Computed values

With r2SCAN meta-GGA, we obtain for As1 Pt4 Sn3 Sr2 (space group P-4m2, tetragonal) a reflectivity (450 nm) of 44 %, a reflectivity (550 nm) of 58 %, a reflectivity (633 nm) of 62 % and a reflectivity (650 nm) of 62 %. With PBE0, we obtain for a Be-for-Ga substitution adjacent to a Be-for-Ga substitution (Be_Ga–Be_Ga) in beta-gallia (remark: the host may rearrange around Be_Ga–Be_Ga(+2); the host may rearrange around Be_Ga–Be_Ga(+1)) a (+1/+2) double donor level above the valence band of 0.86 eV. Calculations on Au3 La4 Pd1 (space group Pmm2, orthorhombic) with r2SCAN meta-GGA yield a formation energy per atom of -0.88 eV per atom. Calculations on Al1 Ba2 Ge1 Pt6 (space group C2/m, monoclinic) with r2SCAN meta-GGA yield a reflectivity (450 nm) of 54 %, a reflectivity (550 nm) of 51 %, a reflectivity (633 nm) of 51 % and a reflectivity (650 nm) of 50 %. With DSH, we obtain for Br1 Cl1 I1 La1 (space group Pm, monoclinic) (1/1 superlattice) a calculated electronic band gap of 4.77 eV. With r2SCAN+SOC, we obtain for F8 Ge1 K2 (space group C2/m, monoclinic) a r2SCAN-calculated gap including spin-orbit effects of 3.69 eV. Calculations on Bi1 In2 O6 Zn1 (space group R3, rhombohedral) with r2SCAN meta-GGA yield a net magnetic moment μ of 0.00 Bohr magnetons per atom. With GGA-PBEsol, we obtain for the neutral Si vacancy (V_Si) in Ga3 Sc4 Si1 (space group Pmm2, orthorhombic) (pure-element reservoirs, 32-atom supercell) an E_form of 2.83 eV. With r2SCAN+rVV10, we obtain for Cd1 Se3 Te2 Zn4 (space group Cm, monoclinic) a formation energy per atom of -0.67 eV per atom. With r2SCAN meta-GGA, we obtain for Na2Ca3Si3O10 (space group C2/c) a density-of-states mass of conduction electrons of 0.49 m_e, an effective density of states for electrons at T = 300 K of 8.6e+18 per cm³, a ΔE to next CB of 1.12 eV, a hole effective mass m_h* of 31 m_e, an effective hole mass for density of states calculations of 17 m_e and an effective density of states for holes at T = 300 K of 1.7e+21 per cm³. Calculations on hafnium monosulfide (HfS) (space group P6_3/mmc, hexagonal) with HISS yield a DOS near E_F (about ±0.2 eV) of 0.267 states/eV per atom and a Fermi-surface average of v_F of 5.416 10⁵ m/s. With r2SCAN meta-GGA, we obtain for Mg1 Sn1 Y1 (space group I4/mmm, tetragonal) a formation energy per atom of -0.68 eV per atom. With r2SCAN meta-GGA, we obtain for Be1 N2 Ti4 (space group Cmcm, orthorhombic) an incompressibility of 196 GPa. With r2SCAN+D3(BJ), we obtain for Hf1 S5 Se1 Ti2 (space group P3m1, trigonal) a volume per atom of 20.7 Å^3/atom. Calculations on Ga2 Pt1 Ru1 (space group P4/mmm, tetragonal) with r2SCAN meta-GGA yield a V_zz(Ru) of 1.77 ×10²¹ V/m², an asymmetry parameter of the electric field gradient at Ru of 0.00, a size of the Ru NMR quadrupolar coupling C_Q of 19.7 MHz, a highest zero-field quadrupole resonance frequency of the Ru nuclei of 5.91 MHz, a V_zz(Ga) of 1.87 ×10²¹ V/m² and an asymmetry parameter of the electric field gradient at Ga of 0.00. Calculations on SrCaVF6 (space group P-31c) (at 300 K) with r2SCAN+U yield a size of cubic forces relative to harmonic forces in per cent for classical thermal motion of 23, a four-phonon scattering as a percentage of all scattering of heat-carrying phonons of 11 and a percentage contribution of tunneling to thermal conductivity of 16. Calculations on As2 Ru3 V2 (space group R3m, rhombohedral) with r2SCAN meta-GGA yield a K/G of 2.78, a longitudinal sound velocity of 5.80 km/s, a transverse elastic wave velocity v_t of 2.86 km/s, a Debye velocity of 3.21 km/s, a T_D of 392 K and a minimum phonon thermal conductivity of 1.1 W/(m·K). Calculations on Cl5 Mn1 Rb1 Tl2 (space group I4/mcm, tetragonal) with r2SCAN+U+rVV10 yield a net magnetic moment μ of 0.00 Bohr magnetons per atom. With r2SCAN+rVV10, we obtain for Na(110)/TaN-terminated TaN(11−21) (ε-TaN type) a work of separation of 1.12 J/m², a work of adhesion (limited to the metal's work of cohesion) of 0.526 J/m², an angle of contact of 0 ° and a separation between the metal and substrate slabs of 2.15 Å. Calculations on C1 Ge2 Sn3 (space group P-4m2, tetragonal) (uniaxial strain ∥ [001]: -0.75%) with r2SCAN meta-GGA yield an average strain perpendicular to the loading direction of 0.228 %. With r2SCAN+D3(BJ), we obtain for the (110) surface of cubic CaZrF6 (space group Fm-3m) (12.0 Å film) a γ_surf of 0.63 J/m². Calculations on monostrontium ruthenate (SrRuO3) (space group I4/mcm, tetragonal) (uniaxial strain ∥ [001]: -1%) with HSE06 hybrid DFT yield a DOS near E_F (about ±0.2 eV) of 0.189 states/eV per atom, a DOS spin polarization near E_F of -100 %, a highest spin magnetic moment among all atomic sites of 1.254 Bohr magnetons, an elastic strain energy of 1.354 meV per atom and a uniaxial stress (+ tensile, − compressive) of -2.550 GPa. Measurements on SrRuO3 (Pnma) find an ordered moment of 1.4 μB (for Ru, at a low temperature, by neutron diffraction, on a powder). Calculations on Ca1 In1 Si2 Zn1 (space group I-4m2, tetragonal) with mBEEF yield a DOS near E_F (about ±0.2 eV) of 0.268 states/eV per atom. With r2SCAN+rVV10, we obtain for Cs2RbBi2Ta3O12 (space group C2/m) a net magnetic moment μ of 0.00 Bohr magnetons per atom. Calculations on GaNb4Te8 (space group R3m) with r2SCAN+rVV10 yield a formation energy relative to the convex hull of 12 meV per atom, a cohesive energy of 4.40 eV per atom, a mass density of 6.92 g cm⁻³ and a spin-orbit-corrected formation energy per atom of -0.533 eV per atom. Calculations on Ba3TiIr2O9 (space group P63/mmc) with r2SCAN meta-GGA yield an O 2p orbital occupancy per atom of 5.0 and a DOS-weighted average of E − E_F over occupied O 2p states of -3.99 eV. Calculations on Ba1 N1 Nb1 O2 (space group P4/mmm, tetragonal) with r2SCAN meta-GGA yield a formation energy per atom of -2.46 eV per atom. With r2SCAN meta-GGA, we obtain for Fe6 Sn6 Tm1 (space group P6/mmm, hexagonal) a plasma frequency of 2.41 eV, a v_F,rms of 2.97 ×10⁵ m/s, a ρ·λ of 27.1 ×10⁻¹⁶ Ω m², a plasma frequency along the direction where it is lowest of 2.23 eV, a ħω_p (max) of 2.74 eV and a ρλ product along the best axis of 25.0 ×10⁻¹⁶ Ω m². Calculations on In1 Pb1 Rh3 S2 (space group R-3m, rhombohedral) with r2SCAN meta-GGA yield a plasma frequency of 2.00 eV, a v_F,rms of 3.40 ×10⁵ m/s, a ρ·λ of 47.7 ×10⁻¹⁶ Ω m², a plasma frequency along the direction where it is lowest of 1.49 eV, a ħω_p (max) of 2.21 eV and a ρλ product along the best axis of 37.1 ×10⁻¹⁶ Ω m². With r2SCAN meta-GGA, we obtain for SrLa3Pd8 (space group R3m) a ρλ along the worst axis of 21.7 ×10⁻¹⁶ Ω m². Calculations on Cu1 Sc2 (space group Cmcm, orthorhombic) with r2SCAN meta-GGA yield an unscreened free-carrier plasma energy ħω_p of 3.38 eV, a smallest eigenvalue of the unscreened plasma frequency tensor of 2.65 eV, a lowest plasmon excitation energy of 13.13 eV, a plasmonic quality factor −ε_1/ε_2 at 633 nm of 0.16, a solar absorptance α_s (opaque) of 43 % and a daylight transmission at 10 nm thickness of 34 %. With r2SCAN meta-GGA, we obtain for Au3 Na2 Sn5 (space group Cmc2_1, orthorhombic) an e-ph-limited resistivity at 300 K, minimised over current direction of 33.40 μΩ·cm.